{"formula": "Pd7Se4", "sg": "P21212", "xc": "DFT (r2SCAN)", "volume per atom [Å^3/atom]": 17.6}
{"formula": "anatase TiO2", "sg": "I41/amd", "xc": "DFT (PBEsol)", "volume per atom [Å^3/atom]": 11.3, "measured": "volume = 11.36 Å³/atom (diffraction)"}
{"formula": "NbRu5CoAl5", "sg": "I-4m2", "case": "at 6 gigapascals", "xc": "r²SCAN+rVV10", "volume per atom [Å^3/atom]": 13.0}
{"formula": "Ca2CuCoN2", "sg": "Pmmm", "xc": "DFT (r2SCAN)", "volume per atom [Å^3/atom]": 15.0}
{"formula": "LiCd2MoF8", "sg": "Cmmm", "xc": "r²SCAN+U", "volume per atom [Å^3/atom]": 13.8}
{"formula": "WTaGeSi3", "sg": "Amm2", "xc": "PET-MAD-S 1.6 (machine-learned potential)", "volume per atom [Å^3/atom]": 14.2}
{"formula": "LiBa4Y2Cu5O14", "sg": "Fmm2", "xc": "DFT (r2SCAN)", "volume per atom [Å^3/atom]": 13.2}
{"formula": "AlBAs2", "sg": "P-4m2", "case": "-1.5% biaxial strain in the (001) plane", "xc": "hybrid DFT (HSE06)", "volume per atom [Å^3/atom]": 17.6}
{"formula": "NaTlAg2Cl6", "sg": "R3", "xc": "r²SCAN+rVV10", "volume per atom [Å^3/atom]": 24.3}
{"formula": "Rb3LiTh2S6", "sg": "C2/m", "xc": "r²SCAN+rVV10", "volume per atom [Å^3/atom]": 28.5}
{"formula": "Sr2PtZn3Ga4", "sg": "P-4m2", "xc": "DFT (r2SCAN)", "volume per atom [Å^3/atom]": 20.1}
{"formula": "TiIr8", "sg": "I4/mmm", "xc": "DFT (r2SCAN)", "volume per atom [Å^3/atom]": 14.3}